When monoclinic UTl₂GeSe₄ [P2/m] is calculated with r2SCAN+rVV10, the formation enthalpy is -0.81 eV/atom.
We ran LDA on tetragonal ZnAgCaSi₂ [I4̄m2] and found that its volume is 17.4 Å3/atom.
When Ca3PtAl3Si2 [P-62m] is calculated with r2SCAN, the Al quadrupolar coupling constant CQ (absolute value) is 6.44 MHz, the maximum aluminum nuclear quadrupole resonance (NQR) frequency is 1.85 MHz, the silicon electric field gradient (Vzz) is -5.03 ×10²¹ V/m² and the asymmetry parameter of the electric field gradient at Si is 0.00.
When orthorhombic CdYCsSe₃ [Cmcm] is calculated with r2SCAN+rVV10 and r2SCAN, the position of the strongest infrared absorption band is 142 cm^-1, the band strength A of the most intense IR absorption is 435 km/mol, the total infrared intensity is 1115 km/mol and the highest infrared-active longitudinal optical mode frequency is 226 cm^-1.
We ran r2SCAN on orthorhombic InIr₅Ta₄ [Pmmm] and found that its avg. Im ε_inter for λ from 800 to 2500 nm is 27.
We ran r2SCAN on the (201̄) surface of monoclinic RuSrO₃ [Cm] (SrO termination above 2 O, from the bulk band edges) and found that its valence band maximum below the vacuum level is 3.75 eV.
We ran HSE06 on F-43m ZnSe(110) on I-42d ZnSnP2(110) (remark: not checked against measurements) and found that its valence band offset Ev(ZnSe) − Ev(ZnSnP₂) is -0.58 eV and its conduction band offset Ec(ZnSe) − Ec(ZnSnP₂) is 0.04 eV.
When Ni on Li's site in Rb5LiO2Te [P4/mmm] (in the growth that favours it most) is calculated with r2SCAN+rVV10 with HSE06 band edges (remark: further charges may be stable; Its formation energy is below zero at every Fermi level, so either the crystal takes up this defect in bulk, or a competing phase that would limit it isn't listed), the defect formation energy ΔHD,q (q = +1, EF = EV) is -1.83 eV, the defect formation energy ΔHD,q (q = 0, EF = EV) is -0.48 eV and the defect formation energy ΔHD,q (q = -1, EF = EV) is 2.20 eV.
When Al₂FeO₄ spinel is calculated with r2SCAN+D3 (remark: D3 may have made this false), the shear modulus (isotropic average) is 83.4 GPa, the isotropic Young's modulus is 221 GPa, the effective isotropic Poisson ratio is 0.326, the elastic stiffness coefficient c11 is 280 GPa, the elastic stiffness coefficient c12 is 178 GPa and the elastic stiffness coefficient c13 is 178 GPa. Experiment gives it a shear modulus of 84.5 GPa (single crystal, MHz ultrasonics), a Poisson's ratio of 0.324 (spinel, 298 K, Hill average from single-crystal constants, ultrasonic pulse), a C11 of 266 GPa (single crystal, MHz ultrasonics) and a C12 of 182.5 GPa (single crystal, MHz ultrasonics).
We ran r2SCAN on rhombohedral InCaSrNaBr₆ [R3] and found that its computed energy gap is 3.73 eV.
We ran r2SCAN on orthorhombic ScPSe [Pnma] and found that its shortest P–P distance is 2.31 Å and its shortest Sc–Se bond length is 2.76 Å.
We ran HSE06 on C14H16N2O6Zn [P21/c] and found that its computed energy gap is 4.85 eV.